Simulation summary

TaNbCo₃Al₃ [#99], biaxial ε_∥ = -1%, (001) plane
functional: PBEsol
volume: 14 Å³ per atom

Sc₂FeCo₃ [#166], biaxial ε_∥ = -0.8%, (0001) plane
functional: r²SCAN
remark: doubtful
volume: 14 Å³ per atom

Ba₂OsP₂ [#139], under 1 GPa pressure
functional: r²SCAN
volume: 30 Å³ per atom

GeBi₂Sb₂Te₇ [#164], uniaxially strained by -1.5% along [112̄0]
functional: LDA
volume: 31 Å³ per atom

akimotoite (MgSiO₃) [#148], uniaxially strained by +3% along [0001]
functional: PBEsol
volume: 9 Å³ per atom
measured: unstrained MgSiO3 (R-3): volume 8.75 Å³/atom (diffraction)

Rb₂KIrF₆ [#225]
functional: r²SCAN
volume: 18 Å³ per atom

TiTa₆W₅ [#38]
functional: r²SCAN
volume: 17 Å³ per atom

CaTaO₂N [#26]
functional: r²SCAN
volume: 12 Å³ per atom

Sn3As4 [P-43m]
functional: PET-OMAD-S (machine-learned potential)
volume: 27 Å³ per atom

IrCu₂ [#189]
functional: HSE06
volume: 13 Å³ per atom

MgAl2Ti3O10 [Amm2]
functional: r²SCAN
volume: 11 Å³ per atom

Mo2CrN [P63/mmc]
functional: PBEsol
volume: 12 Å³ per atom

Hg3S2Se [C2/c]
functional: r²SCAN
volume: 27 Å³ per atom

Sc₃As₂Te [#194]
functional: r²SCAN
volume: 22 Å³ per atom

Lu₁₀CuAu [#139], uniaxially strained by +2.4% along [001]
functional: PET-OMAD-S (machine-learned potential)
volume: 25 Å³ per atom

In₄NAs₃ [#156]
functional: HSEsol
volume: 24 Å³ per atom

Y₃Te₄ [#139]
functional: r2SCAN+rVV10
volume: 32 Å³ per atom

Sb₀.₀₅₅In₀.₉₄₅P [#216], configurationally random alloy
functional: r2SCAN+rVV10
volume: 26 Å³ per atom

CuGaRhO₄ [#74]
functional: r2SCAN+U
volume: 11 Å³ per atom

V₅IrPt₄ [#123]
functional: r²SCAN
volume: 14 Å³ per atom

C₁₂H₁₈N₆O [#15]
functional: r2SCAN+rVV10
volume: 9 Å³ per atom

hexagonal ReB₂ [#194]
functional: rev-vdW-DF2
volume: 9 Å³ per atom
measured: volume 9.08 Å³/atom (diffraction)

RuRh₂Pd₂ [#164]
functional: r²SCAN
volume: 14 Å³ per atom

rhombohedral LaGaO₃ [#167]
functional: r2SCAN+D3(BJ)
volume: 12 Å³ per atom
measured: volume 11.91 Å³/atom (diffraction)